Computed values

Formula & Symmetry & Case & Method & Volume per atom [Å³/atom] & experiment \\
\hline
Mg$_x$Ca$_{1-x}$S (x = 0.492) & Fm$\bar{3}$m & randomly substituted solid solution & r2SCAN & 20.4 & - \\
Ta$_2$MoCo$_9$ & P4/mmm & - & r2SCAN & 11.7 & - \\
SrCaCr$_2$O$_8$ & I$\bar{4}$m2 & - & r2SCAN & 14.6 & - \\
GaTaO$_4$ (gallium tantalate) & C2/m & - & r2SCAN & 12.5 & - \\
KCd$_2$InTeSe$_3$ & Cm & - & r2SCAN+D3(BJ)-ATM & 31.6 & - \\
NiAs-type IrSn & P6$_3$/mmc & - & r2SCAN+SOC & 19.5 & volume = 19.05 Å³/atom (diffraction) \\
Sr$_3$LaAgMn$_2$O$_9$ & P3 & - & r2SCAN+U & 13.2 & - \\
21R-silicon carbide & - & +2.4% uniaxial deformation along [1$\bar{1}$00] & PBEsol & 10.5 & unstrained SiC (P3m1): volume = 10.34 Å³/atom (diffraction) \\
Sc$_6$As$_4$TeS & C2/m & +2% uniaxial deformation along [001] & r2SCAN & 21.0 & - \\
Zr$_2$ZnGe & P4/mmm & - & MACE-MPA-0 (machine-learned potential) & 18.6 & - \\
Mg$_5$SiP$_2$ & C2/m & - & r2SCAN+rVV10 & 21.5 & - \\
Cd$_3$HgZn$_2$Te$_3$Se$_3$ & Cm & - & r2SCAN+SOC & 29.7 & - \\
C6H5NO3 & P21/m & at 1 GPa & rVV10 & 9.1 & C6H5NO3 (P21/m) at ambient pressure: volume = 9.91 Å³/atom (125 K, diffraction) \\
Ag$_2$Be$_6$GaAlO$_{10}$ & P$\bar{3}$m1 & - & r2SCAN & 8.6 & - \\
ZrPd$_3$Te$_2$Se$_6$ & P1 & - & PBEsol & 21.7 & - \\
GdCN$_2$F & Cmcm & - & PBEsol & 11.8 & - \\